First-principles data

## double perovskite Sr$_2$CaWO$_6$ in P2$_1$/c
a hybrid's calculation of manganese's light (HSE06 ΔSCF on r²SCAN+U's structure, scaled to measurement) results
photon energy of Mn(II) emission: 1.93 eV

## Ca2HfO4 in Pbam
a hybrid's calculation of manganese's light (HSE06 ΔSCF on r²SCAN+U's structure, scaled to measurement) results
photon energy of Mn(II) emission: 1.59 eV

## Sr$_2$CaF$_6$ in P-3m1
a hybrid's calculation of manganese's light (HSE06 ΔSCF on r²SCAN+U's structure, scaled to measurement) results
photon energy of Mn(II) emission: 2.38 eV

## LiMgSbO4 in P4122
a hybrid's calculation of manganese's light (HSE06 ΔSCF on r²SCAN+U's structure, scaled to measurement) results
photon energy of Mn(II) emission: 2.28 eV